Computed values

Mn2Co3Li7O12 (space group #12); HSE06; largest magnitude of the magnetisation integrated over one Mn-centred atomic sphere: 2.62 μ_B
UNiCl6 (space group #12); HSE06; largest magnitude of the magnetisation integrated over one U-centred atomic sphere: 1.85 μ_B; largest magnitude of the magnetisation integrated over one Ni-centred atomic sphere: 1.69 μ_B
triclinic copper tungstate; HSE06; largest magnitude of the magnetisation integrated over one Cu-centred atomic sphere: 0.77 μ_B [experiment: ordered moment 0.67 μB (for Cu)]
spinel Cu2GeO4 (space group I41/amd); HSE06; largest magnitude of the magnetisation integrated over one Cu-centred atomic sphere: 0.75 μ_B; largest magnitude of the magnetisation integrated over one O-centred atomic sphere: 0.10 μ_B [experiment: ordered moment 0.89 μB (for Cu, 2 K, neutron powder diffraction)]
AgZnSe2O8 (space group #12); HSE06; largest magnitude of the magnetisation integrated over one Ag-centred atomic sphere: 0.55 μ_B; largest magnitude of the magnetisation integrated over one O-centred atomic sphere: 0.10 μ_B
Ti5Te8 (space group #12); HSE06; largest magnitude of the magnetisation integrated over one Ti-centred atomic sphere: 0.83 μ_B
SrNi2V2O8 (space group R-3); HSE06; largest magnitude of the magnetisation integrated over one Ni-centred atomic sphere: 1.70 μ_B
Ni2AlO2(BO3) (space group Pbam); HSE06; largest magnitude of the magnetisation integrated over one Ni-centred atomic sphere: 1.70 μ_B; largest magnitude of the magnetisation integrated over one O-centred atomic sphere: 0.12 μ_B
RhBiGeO6 (space group #163); HSE06; largest magnitude of the magnetisation integrated over one Rh-centred atomic sphere: 0.86 μ_B; largest magnitude of the magnetisation integrated over one O-centred atomic sphere: 0.10 μ_B
TaNb2Se4S2 (space group Cm); HSE06; largest magnitude of the magnetisation integrated over one Nb-centred atomic sphere: 0.57 μ_B; largest magnitude of the magnetisation integrated over one Ta-centred atomic sphere: 0.41 μ_B
GaBa2Te (space group #63); HSE06; largest magnitude of the magnetisation integrated over one Ga-centred atomic sphere: 0.17 μ_B
MnRh2O6 (space group P42/mnm); HSE06; largest magnitude of the magnetisation integrated over one Mn-centred atomic sphere: 2.64 μ_B; largest magnitude of the magnetisation integrated over one Rh-centred atomic sphere: 0.49 μ_B; largest magnitude of the magnetisation integrated over one O-centred atomic sphere: 0.16 μ_B
NaCeCu2Cl8 (space group P-1); HSE06; largest magnitude of the magnetisation integrated over one Cu-centred atomic sphere: 0.37 μ_B
NiCo2F6 (space group P42/mnm); HSE06; largest magnitude of the magnetisation integrated over one Co-centred atomic sphere: 2.65 μ_B; largest magnitude of the magnetisation integrated over one Ni-centred atomic sphere: 1.76 μ_B
ZnCuRb2F6 (space group #139); HSE06; largest magnitude of the magnetisation integrated over one Cu-centred atomic sphere: 0.82 μ_B
ReTl2O2F4 (space group #12); HSE06; largest magnitude of the magnetisation integrated over one Re-centred atomic sphere: 0.45 μ_B
α-potassium tetrafluoroargentate(II); HSE06; largest magnitude of the magnetisation integrated over one Ag-centred atomic sphere: 0.63 μ_B; largest magnitude of the magnetisation integrated over one F-centred atomic sphere: 0.12 μ_B
Ce2RbO4 (space group #63); HSE06; largest magnitude of the magnetisation integrated over one Ce-centred atomic sphere: 0.46 μ_B
Ni2MgTl3F9 (space group #164); HSE06; largest magnitude of the magnetisation integrated over one Ni-centred atomic sphere: 1.77 μ_B
SrV2P4O14 (space group #2); HSE06; largest magnitude of the magnetisation integrated over one V-centred atomic sphere: 1.55 μ_B
KBr2Cl4 (space group #122); HSE06; largest magnitude of the magnetisation integrated over one Br-centred atomic sphere: 0.16 μ_B; largest magnitude of the magnetisation integrated over one Cl-centred atomic sphere: 0.10 μ_B
WICl3 (space group #12); HSE06; largest magnitude of the magnetisation integrated over one W-centred atomic sphere: 1.16 μ_B
KZn2UCl8 (space group R-3); HSE06; largest magnitude of the magnetisation integrated over one U-centred atomic sphere: 2.73 μ_B
ZnCuBi2Ba2F14 (space group #15); HSE06; largest magnitude of the magnetisation integrated over one Cu-centred atomic sphere: 0.82 μ_B
TlFeAs2O8 (space group #119); HSE06; largest magnitude of the magnetisation integrated over one Fe-centred atomic sphere: 4.19 μ_B
IrRu7O16 (space group #71); HSE06; largest magnitude of the magnetisation integrated over one Ru-centred atomic sphere: 1.07 μ_B; largest magnitude of the magnetisation integrated over one Ir-centred atomic sphere: 0.41 μ_B
WLuO4 (space group #88); HSE06; largest magnitude of the magnetisation integrated over one W-centred atomic sphere: 0.38 μ_B
SnPdCu2S4 (space group #121); HSE06; largest magnitude of the magnetisation integrated over one Pd-centred atomic sphere: 0.74 μ_B; largest magnitude of the magnetisation integrated over one S-centred atomic sphere: 0.14 μ_B; largest magnitude of the magnetisation integrated over one Cu-centred atomic sphere: 0.13 μ_B
CrLi4F6 (space group #14); HSE06; largest magnitude of the magnetisation integrated over one Cr-centred atomic sphere: 3.15 μ_B
Tutton salt Rb2Ni(SeO4)2·6H2O; HSE06; largest magnitude of the magnetisation integrated over one Ni-centred atomic sphere: 1.74 μ_B
Cu2NbV3P6O24 (space group #1); HSE06; largest magnitude of the magnetisation integrated over one V-centred atomic sphere: 1.52 μ_B; largest magnitude of the magnetisation integrated over one Cu-centred atomic sphere: 0.72 μ_B
U4K3O12 (space group #166); HSE06; largest magnitude of the magnetisation integrated over one U-centred atomic sphere: 0.90 μ_B